| Crystal | Space group | System | Method | Remark | Result | expt. |
|---|---|---|---|---|---|---|
| Ga₂SnGeS₆ | Fdd2 | - | PBE | - | volume 25 Å^3/atom | volume 23.79 Å³/atom (298 K, diffraction) |
| GeSb₂Te₄ | R3m | V_Sb defect, 3a site, fractional coordinates 0, 0, 0.57, growth limit where the defect forms most readily | r2SCAN+rVV10 with HSE06 band edges | Its formation energy is below zero at every Fermi level, so either the crystal takes up this defect in bulk, or a competing phase that would limit it isn't listed | energy of defect formation with the Fermi level at the gap centre -0.94 eV | - |
| Li₂TlCuCl₄ | Cmcm | - | r2SCAN | - | shortest Cu–Cl bond length 2.24 Å; shortest Li–Cl bond length 2.55 Å; shortest Tl–Cl bond length 3.14 Å | - |
| Na₄InSbO₆ | C2 | - | r2SCAN | - | V_zz(In) 5.28 ×10²¹ V/m²; quadrupole asymmetry parameter for indium 0.09; magnitude of the In quadrupole coupling constant 98.5 MHz; highest NQR transition frequency for In 16.4 MHz; V_zz(Sb) -2.08 ×10²¹ V/m²; quadrupole asymmetry parameter for antimony 0.66 | - |
| moissanite-6H (SiC) | - | (101̄2) facet | r2SCAN+rVV10 | may be polar | surface energy σ 3.8 J/m2 | SiC (hexagonal, P63mc): mean surface energy 3 J/m² |
| Ag₃TiF₉ | Cc | - | r2SCAN | - | Ag 4d orbital occupancy per atom 9.5; occupied Ag 4d band centre relative to the VBM -2.08 eV; Ti 3d orbital occupancy per atom 1.7; occupied Ti 3d band centre relative to the VBM -5.15 eV; F 2p orbital occupancy per atom 5.6; occupied F 2p band centre relative to the VBM -3.92 eV | - |
| Pt₂CuSi₄ | Cc | - | r2SCAN | - | mean atoms-in-molecules (AIM) basin volume for Pt 22.8 Å^3; mean atoms-in-molecules (AIM) basin volume for Cu 12.3 Å^3; mean atoms-in-molecules (AIM) basin volume for Si 13.4 Å^3 | - |
| MgGa₂GeN₄(230) surface | Pmn2₁ | - | r2SCAN | - | surface energy σ 1.8 J/m2 | - |